DFT results

| Formula | Space group | Method | Remark | Result | experiment |
|---|---|---|---|---|---|
| Ca2FeO3Cl | P4/nmm | HSE06 hybrid DFT | - | theoretical lowest direct bandgap 3.90 eV | band gap 2.19 eV (ellipsometry) |
| Ba5Cd2As4O2 | C2/m, No. 12 | HSE06 hybrid DFT | - | theoretical lowest direct bandgap 0.82 eV; theoretical SOC-corrected band gap 0.76 eV | - |
| CaPdNpO6 | P-31c | HSE06 hybrid DFT | - | theoretical lowest direct bandgap 3.09 eV | - |
| GaCrSbO6 | P42nm, No. 102 | HSE06 hybrid DFT | - | theoretical lowest direct bandgap 2.35 eV; theoretical SOC-corrected band gap 2.18 eV | - |
| barium orthovanadate | R-3m, No. 166 | GW (G0W0@r²SCAN) | - | theoretical lowest direct bandgap 6.34 eV; quasi-particle pole strength at the valence band top 0.75; Z_CBM 0.76; theoretical SOC-corrected band gap 6.14 eV; theoretical Eg^dir (with SOC) 6.34 eV | band gap 3.8 eV (powder, diffuse reflectance) |
| Sr2Al(CO3)F5 | P21/c, No. 14 | r2SCAN meta-GGA | - | theoretical lowest direct bandgap 6.36 eV | - |
| Ca3SiO | Pnma | HSE06 hybrid DFT | - | theoretical lowest direct bandgap 0.61 eV | band gap 0.87 eV (powder, diffuse reflectance) |
| C8H7CuO2S | Pc, No. 7 | HSE06 hybrid DFT | - | theoretical lowest direct bandgap 2.22 eV; theoretical SOC-corrected band gap 2.22 eV | - |
| PaAt4 | C2/m, No. 12 | HSE06 hybrid DFT | - | theoretical lowest direct bandgap 2.60 eV | - |
| monohydrocalcite (CaCO3·H2O) | - | HSE06 hybrid DFT | - | theoretical lowest direct bandgap 7.46 eV; theoretical SOC-corrected band gap 7.42 eV | - |
| ordered Mg0.75Cd0.25O | Cmmm, No. 65 | r2SCAN meta-GGA | - | theoretical lowest direct bandgap 3.34 eV | - |
| praseodymium pentaphosphide | P21/m, No. 11 | HSE06 hybrid DFT | 4f levels left out | theoretical lowest direct bandgap 1.44 eV | - |